AgAuCaSr (Amm2, orthorhombic) was studied in GGA-PBEsol, where its Poisson's ratio (Voigt–Reuss–Hill average) equals 0.309, its polycrystalline longitudinal sound velocity equals 3.137 km/s, its transverse sound velocity vt of the polycrystalline aggregate equals 1.650 km/s and its Debye temperature from elastic wave velocities equals 182.6 K.
Within r²SCAN, V₃NbC₄ (Pm3̄m, cubic) is found to have a Poisson's ratio (Voigt–Reuss–Hill average) of 0.211, a polycrystalline longitudinal sound velocity of 9.804 km/s, a transverse sound velocity vt of the polycrystalline aggregate of 5.935 km/s and a Debye temperature from elastic wave velocities of 918.4 K.
Within r²SCAN, sphalerite-type CdSe is found to have a Poisson's ratio (Voigt–Reuss–Hill average) of 0.367, a polycrystalline longitudinal sound velocity of 3.628 km/s, a transverse sound velocity vt of the polycrystalline aggregate of 1.662 km/s and a Debye temperature from elastic wave velocities of 181.7 K. As measured, CdSe (P63mc) has a Poisson's ratio of 0.38 (polycrystal, 295 K, from pulse-echo speeds of sound), a longitudinal speed of sound of 3.63 km/s, a transverse speed of sound of 1.59 km/s and a Debye temperature of 180 K.
CuCo (Pmma, orthorhombic) (at 20 GPa) was studied in GGA-PBEsol, where its Poisson's ratio (Voigt–Reuss–Hill average) equals 0.356, its polycrystalline longitudinal sound velocity equals 6.378 km/s, its transverse sound velocity vt of the polycrystalline aggregate equals 3.012 km/s and its Debye temperature from elastic wave velocities equals 467.7 K.
Within GGA-PBEsol, Y₄NO₃ (Pm3̄m, cubic) is found to have a Poisson's ratio (Voigt–Reuss–Hill average) of 0.228, a polycrystalline longitudinal sound velocity of 7.089 km/s, a transverse sound velocity vt of the polycrystalline aggregate of 4.208 km/s and a Debye temperature from elastic wave velocities of 580.8 K.